Ionization energy
- Al: 5.99 eV
- Ho: 6.02 eV
- C: 11.26 eV
- Te: 9.01 eV
- Eu: 5.67 eV
- Nb: 6.76 eV
- Se: 9.75 eV
- Fr: 4.07 eV
- Hg: 10.44 eV
- Rb: 4.18 eV